Q: What does DFT (r2SCAN) give for hcp yttrium?
A: The resistivity times mean free path, ρλ (in the basal plane) is 16.44 10⁻¹⁶ Ω m², the resistivity times mean free path, ρλ (along c) is 6.336 10⁻¹⁶ Ω m², the Poisson's ratio (Hill average) is 0.246, the longitudinal speed of sound in a polycrystal is 4.086 km/s, the transverse speed of sound in a polycrystal is 2.371 km/s and the elastic Debye temperature is 243.1 K.
When it is measured, the Poisson's ratio is 0.27 (α), the longitudinal speed of sound is 4280 m/s, or 4.28 km/s (α), the transverse speed of sound is 2420 m/s (α) and the Debye temperature is 214 K (hexagonal).

Q: What does VASP (PBEsol with hybrid band edges) give for GeO2, doped with 10^15 cm⁻³ In, grown at 1200 °C with anion share 0.9 and 10^0 bar of hydrogen, annealed at 1000 °C (remark: hydrogen from H2 or its compound with the anion, whichever gives it the lower chemical potential)?
A: The acceptor level is 0.112 eV.

Task: estimate the HSEsol result for beryllium diphosphide (space group Pna21, orthorhombic).
Answer: volume 16 Å³/atom

Q: What does WC give for a 2D slab of moly disulfide (strained +1.2% along both in-plane axes)?
A: The energy relative to the unstrained cell is 3.938 meV/atom and the mean in-plane stress, positive in tension is 1.978 N/m.

Task: estimate the hybrid DFT (HSE06) result for TlPt2Se3 (space group P-3m1, trigonal).
Answer: calculated band gap 0.5 eV

Q: What does DFT (LDA) give for vanadium(II) oxide (space group Pm-3m, cubic) (in the NbO lattice)?
A: The lowest optical phonon at the zone centre (negative if imaginary) is -82.03 cm⁻¹.

Q: What does hybrid DFT (HSE06) give for CeMgF6 (space group Fm-3m, cubic)?
A: The calculated band gap is 5.3 eV.

Q: What does DFT-PBEsol give for copper diphosphide (space group P21/c, monoclinic) (+1.6% uniaxial deformation along [010]) (remark: doubtful)?
A: The static dielectric constant is 18.

Q: What does PBE+D3(BJ) give for a 2D slab of niobium(IV) sulfide (space group P-3m1, trigonal) (2-layer)?
A: The cleavage energy is 0.6 J/m2.

Q: What does DFT (LDA) give for Hg4Te3S (space group P-43m, cubic)?
A: The formation energy is -0.2 eV/atom.

Q: What does r2SCAN+rVV10 give for Sr2PtGaGe2 (space group P-6m2, hexagonal)?
A: The formation energy is -0.8 eV/atom.

Q: What does SevenNet-l3i5 (machine-learned potential) give for MoRuCo2 (space group P4/mmm, tetragonal) (in the TaRuCo2 lattice)?
A: The lowest optical phonon at the zone centre (negative if imaginary) is -95.91 cm⁻¹.

Task: estimate the r2SCAN+rVV10 result for Mn2ZnAs2 (space group P42/nmc, tetragonal).
Answer: calculated least direct gap 0.96 eV

Q: What does hybrid DFT (HSE06) give for Ba3ZnMoO7 (space group Cmcm, orthorhombic)?
A: The calculated least direct gap is 3.19 eV.

Task: estimate the MACE-MPA-0+D3(BJ) (machine-learned potential) result for a 2D slab of α-mercury diiodide (5-layer).
Answer: cleavage energy 0.2 J/m2

Task: estimate the DFT (r2SCAN) result for Ti3Al (space group P63/mmc).
Answer: density 4.26 g/cm³, energy above competing phases -41 meV/atom and states at Fermi level 0.54 per eV per atom
In the lab, Ti3Al (P63/mmc) shows a density of 4.216 g/cm³ (X-ray density).

Task: estimate the r2SCAN+rVV10 result for NaOH (space group Pbcm).
Answer: bulk modulus 46 GPa

Task: estimate the DFT-PBE result for the (11-20) surface plane of RuIr (space group R-3m, rhombohedral) (d_slab = 6.8 Å).
Answer: density of states within about 0.2 eV of the Fermi level 1.420 states/eV per atom

Task: estimate the DFT-PBE result for Sc4Ir2Ga3 (space group P-3m1, trigonal).
Answer: density 7.69 g/cm³, energy above competing phases 70 meV/atom, cohesive energy 5.05 eV/atom and states at Fermi level 0.65 per eV per atom

Q: What does DFT (LDA) give for a 2D slab of SiMoN2H4 (space group Amm2, orthorhombic) (1-layer slab)?
A: The cleavage energy is 0.3 J/m2.

Task: estimate the r2SCAN+D4 result for NbI3Br2 (space group C2/m, monoclinic).
Answer: density 4.74 g/cm³ and energy above competing phases 2 meV/atom

Task: estimate the DFT (r2SCAN) result for LiCu3ZrS4 (space group P-43m, cubic).
Answer: density 3.95 g/cm³, energy above competing phases 56 meV/atom and cohesive energy 4.36 eV/atom

Task: estimate the hybrid DFT (HSE06) result for NaScO2 (space group C2/c).
Answer: calculated band gap 5.6 eV

Task: estimate the DFT (r2SCAN) result for Fe3AlO6 (space group R3, rhombohedral).
Answer: formation energy -2.1 eV/atom

Q: What does DFT-PBE give for C54 TiSi2 (space group Fddd)?
A: The formation energy is -0.6 eV/atom.
Experiment gives it a formation enthalpy of -170.9 kJ/mol (powder, high-temperature calorimetry).

Q: What does DFT-PBEsol give for LiMoO3 (space group Pnma, orthorhombic)?
A: The formation energy is -2.1 eV/atom.

Task: estimate the DFT (r2SCAN) result for Tl2BiTe (space group I4/mcm, tetragonal).
Answer: density 9.45 g/cm³, cohesive energy 2.35 eV/atom and states at Fermi level 0.154 per eV per atom

Task: estimate the DFT (r2SCAN) result for Li2ZnO2 (space group Fdd2).
Answer: density 3.79 g/cm³ and cohesive energy 3.89 eV/atom

Task: estimate the DFT (r2SCAN) result for LaAuSi (space group Pmmm, orthorhombic).
Answer: density 8.63 g/cm³, cohesive energy 4.92 eV/atom and states at Fermi level 0.396 per eV per atom

Q: What does DFT (r2SCAN) give for MnMoN2 (space group R3m, rhombohedral)?
A: The formation energy is -0.6 eV/atom.

Task: estimate the VASP (PBEsol with hybrid band edges) result for GaAs containing 50% GaP, grown at 1000 °C at an anion share of 0.65 and doped with beryllium (10^19.9 cm⁻³) and tellurium (10^19.5 cm⁻³).
Answer: log10 of the holes per cm³ 19.65, log10 of the solubility per cm³ 20.10 and supersaturation -0.101 eV

Q: What does DFT-PBE give for BaMn3S4 (space group P2/c)?
A: The largest atomic moment is 3.63 μB and the magnetisation is 0.00 T.